First-principles data

Cd3 Ni2 O6 (R-3c, No. 167); a learned potential, on a structure that the potential relaxed and DFT didn't; MLIP-relaxed volume (no DFT relaxation): 11.42 Å3/atom; E_f (MLIP energy and geometry, not DFT-relaxed): -1.097 eV atom⁻¹; ML-potential decomposition energy (negative if stable, structure relaxed by the potential and not by DFT): 90 meV/atom
Au1 Cl4 Fr2 (P4/mmm, No. 123); r2SCAN+rVV10; electron mass m* in the basal (ab) plane: 34 m0
Sc2FeZn (P4/mmm); DFT-r2SCAN; net magnetic moment μ: 0.30 Bohr magnetons per atom
shandite Co₃Sn₂S₂; DFT-r2SCAN; average volume per atom: 15.4 Å3/atom; vs measured: volume 15.54 Å³/atom (diffraction)
TiMoAs4 (Cm); DFT-r2SCAN; arsenic 4p occupation number per atom: 3.4; As 4p-band center vs. EF (occupied states): -3.59 eV
Hf1 O4 Zr1 (P2₁, No. 4), P_{O} defect, Wyckoff site 2a, x = 0.43, y = 0.14, z = 0.37; DFT-HSE06 (remark: further charges may be stable); (3+/1+) CTL above the VBM: 2.88 eV; (3+/1+) CTL below the CBM: 2.86 eV; (1+/1−) CTL above the VBM: 3.32 eV; (1+/1−) CTL below the CBM: 2.41 eV
β-HfMo2O8 (C2/c), holes; r2SCAN with spin–orbit coupling; thermoelectric power (TEP) at 900 K with doping of 1e+18 per cubic centimetre: 848 μV K⁻¹; thermoelectric power (TEP) at 900 K with doping of 1e+19 per cubic centimetre: 650 μV K⁻¹; thermoelectric power (TEP) at 900 K with doping of 1e+20 per cubic centimetre: 452 μV K⁻¹; thermoelectric power (TEP) at 900 K with doping of 1e+21 per cubic centimetre: 255 μV K⁻¹
rock-salt BaS (Fm-3m, No. 225), temp. 600 K; r2SCAN+rVV10; frequency ω at which the normalized cumulative κL reaches 50%: 36 cm-1; frequency ω at which the normalized cumulative κL reaches 90%: 93 cm-1
C₈H₄ClNO₂ (Pna2₁, No. 33); r2SCAN+rVV10; Bader volume averaged over C sites: 8.8 Å³; Bader volume averaged over H sites: 5.3 Å³; Bader volume averaged over O sites: 17.0 Å³; Bader volume averaged over N sites: 14.1 Å³; Bader volume averaged over Cl sites: 30.1 Å³
Ge1 Hg1 Sb2 (I-42d, No. 122); r2SCAN+rVV10; K0: 50 GPa
Sb5 Sc4 Ti1 (I4/mmm, No. 139); DFT-r2SCAN; volumetric mass density: 5.63 g/cc
AlB2-type ScB₂; r2SCAN, harmonic; maximum phonon energy ħω_max (r²SCAN): 799 cm-1; ω_min at cell-doubling q-points (r2SCAN, negative if imaginary): 259 cm-1; upper bound over lower bound of the lowest forbidden phonon frequency range (DFT-r2SCAN, 1 if there is none): 1; r2SCAN harmonic volumetric specific heat at 298 K: 2.639 MJ/(m³·K)
BiCu3Se4 (Pmn21); DFT-r2SCAN; average volume per atom: 23.3 Å3/atom
La3 N1 O1 S2 (C2/m, No. 12), temp. 600 K; DFT-r2SCAN; frequency ω at which the normalized cumulative κL reaches 50%: 50 cm-1; frequency ω at which the normalized cumulative κL reaches 90%: 119 cm-1
Hf(10-11) [P6₃/mmc]/Sr₂Ta₂O₇(010) [Cmcm] contact; r2SCAN+rVV10 with HSE06 band edges (remark: this method failed a lab check: a barrier's change between two metals on one substrate); φBn: -0.122 eV; φBp: 4.48 eV
C₇H₁₁NO₄ (P2₁, No. 4); r2SCAN+rVV10; nitrogen 2p occupation number per atom: 3.4; VBM-referenced center of mass of the occupied N 2p partial DOS: -4.72 eV